DFT results

| crystal | symmetry | system | theory | volume per atom [Å^3/atom] | experiment |
|---|---|---|---|---|---|
| hexagonal rubidium bismuth antimonide Rb6BiSb | P-6m2 | - | r2SCAN+rVV10 | 49.1 | - |
| monoclinic AgAlGaS3Br | Pm | SL with (m, n) = (2, 2) | HSE06 | 24.2 | - |
| HfSSe | P3m1 | +2% biaxial strain in the (0001) plane | HSE06+D3(BJ) | 23.2 | - |
| CsZn4P3 | P4/mmm | -1.2% uniaxial strain along [001] | PBEsol+D3(BJ) | 19.4 | unstrained CsZn4P3 (P4/mmm): volume 21.56 Å³/atom (200 K, diffraction) |
| tetragonal FeNi6Rh intermetallic | P4/mmm | - | r2SCAN | 11.2 | - |
| orthorhombic LaTiNO2 | I212121 | biaxially strained by +2% in the (001) plane | PET-MAD-S 1.6 (machine-learned potential) | 12.6 | - |
| CaV2Ga4 | I4/mmm | - | r2SCAN | 16.8 | - |
| monoclinic TiTe2Se | P21/m | - | r2SCAN+D3(BJ) | 24.6 | - |
| orthorhombic niobium arsenide NbAs | Pmmn | - | PBEsol | 17.0 | NbAs (I41md): volume 17.39 Å³/atom (diffraction) |
| Ca2Pt2Sn3 | C2/m | - | r2SCAN | 23.1 | - |
| Zr2Ir6B | Fm-3m | - | r2SCAN | 14.6 | - |
| monoclinic Co2PtNi2 intermetallic | C2/m | - | PET-OMat-S (machine-learned potential) | 11.9 | - |